r²SCAN+rVV10 gives hexagonal Ge3SiC4 (space group P-6m2, #187) (+1% uniaxial strain along [11-20]) a mean atomic volume of 15.2 Å³ per atom.
r²SCAN predicts that orthorhombic YbPdAl (space group Pnma, #62) has a mean atomic volume of 19.6 Å³ per atom.
r²SCAN predicts that orthorhombic SrSnO3 (space group Pnma) has a mean atomic volume of 13.3 Å³ per atom. Measurements on SrSnO3 (Pnma) find a volume of 13.13 Å³/atom (diffraction).
r²SCAN predicts that La3Pt2NiSn3 (space group P-62m) has a mean atomic volume of 23.4 Å³ per atom.
GGA-PBEsol gives tetragonal HfZrPt2AlBi (space group I-4, #82) a mean atomic volume of 20.9 Å³ per atom.
HSE predicts that monoclinic PbZn3Hg2S5Se (space group Cm, #8) has a mean atomic volume of 24.0 Å³ per atom.
r²SCAN gives cubic La4RuCd (space group F-43m, #216) a mean atomic volume of 29.9 Å³ per atom.
LAK gives trigonal AlBN2 (space group P3m1, #156) a mean atomic volume of 8.3 Å³ per atom.